Calculated properties

Within PET-OMAD-S (machine-learned potential), HfPd2 (I4/mmm) is found to have a bulk modulus of 164 GPa. Within DFT-r2SCAN, AgSrGe (R32) is found to have a bulk modulus of 52 GPa. Within DFT-PBE, MoSi2-type ZnTi<sub>2</sub> is found to have a bulk modulus of 112 GPa. Ni<sub>2</sub>Lu Laves phase was studied in DFT-PBEsol, where its bulk modulus equals 145 GPa. Within DFT (LDA), AlCuNi (Imm2) is found to have a bulk modulus of 182 GPa. In the lab, CdSe (P63mc) shows a bulk modulus of 53.2 GPa (ultrasonics). zinc blende cadmium selenide (F-43m) was studied in DFT-PBEsol, where its bulk modulus equals 52 GPa. PdBaTeO<sub>5</sub> (Imma) was studied in r2SCAN+rVV10, where its bulk modulus equals 115 GPa. SrLaNi4P4 (P4/nmm) was studied in DFT-r2SCAN, where its bulk modulus equals 94 GPa. Within PET-OMAD-S (machine-learned potential), HfMg2B6 (R-3m) is found to have a bulk modulus of 184 GPa. As measured, NaCl (Fm-3m) has a bulk modulus of 25 GPa (rocksalt, adiabatic). rock salt sodium chloride (Fm-3m) was studied in DFT-PBEsol, where its bulk modulus equals 26 GPa. Pt<sub>3</sub>B (P6<sub>3</sub>/mcm) was studied in DFT-r2SCAN, where its bulk modulus equals 234 GPa. CaNbN2 (R-3m) was studied in DFT-r2SCAN, where its bulk modulus equals 206 GPa. Yb2GaGe2 (P4/mbm) was studied in DFT-r2SCAN, where its bulk modulus equals 64 GPa. BPSe<sub>4</sub> (I-4) was studied in DFT-PBEsol, where its bulk modulus equals 30 GPa. Within PET-MAD-S 1.6 (machine-learned potential), Nb<sub>2</sub>VCN<sub>2</sub> (I4/mmm) is found to have a bulk modulus of 254 GPa. As measured, Al (Fm-3m) at ambient pressure has a bulk modulus of 70 GPa. Within DFT-PBEsol, aluminum (Fm-3m) (at 3 gigapascals) is found to have a bulk modulus of 97 GPa. Experiment gives unstrained AlAs (F-43m) a bulk modulus of 74 GPa (X-ray diffraction in a diamond anvil cell). B3 aluminum arsenide (+3% [110] uniaxial strain) was studied in DFT-PBEsol, where its bulk modulus equals 68 GPa. Within DFT-r2SCAN, Nb<sub>2</sub>SiB<sub>2</sub> (P6<sub>3</sub>/mmc) (nonmagnetic calculation) is found to have a bulk modulus of 232 GPa. Within r2SCAN+rVV10, HfCu<sub>2</sub>Cl<sub>4</sub>F<sub>2</sub> (Fmmm) is found to have a bulk modulus of 25 GPa. GeSSe (P3m1) was studied in PBE+D3(BJ), where its bulk modulus equals 39 GPa. Experiment gives W (Im-3m) a bulk modulus of 311 GPa (bcc, single crystal, 300 K, adiabatic). tungsten (Im-3m) was studied in DFT-PBE, where its bulk modulus equals 306 GPa. Within r2SCAN+rVV10, BiTlO<sub>2</sub>Br (P4/mmm) is found to have a bulk modulus of 60 GPa. Experiment gives unstrained Na2S (antifluorite, Fm-3m) a bulk modulus of 49.4 GPa (isothermal, literature value used as model input). Within DFT-PBEsol, antifluorite sodium sulphide (-1.5% biaxial strain parallel to (110)) is found to have a bulk modulus of 32 GPa. As measured, AgLaSb2 (P4/nmm) has a bulk modulus of 67.5 GPa (tetragonal ZrCuSiAs-type, powder, 300 K, synchrotron XRD under pressure). Within PET-OMAD-S (machine-learned potential), AgLaSb<sub>2</sub> (P4/nmm) is found to have a bulk modulus of 66 GPa.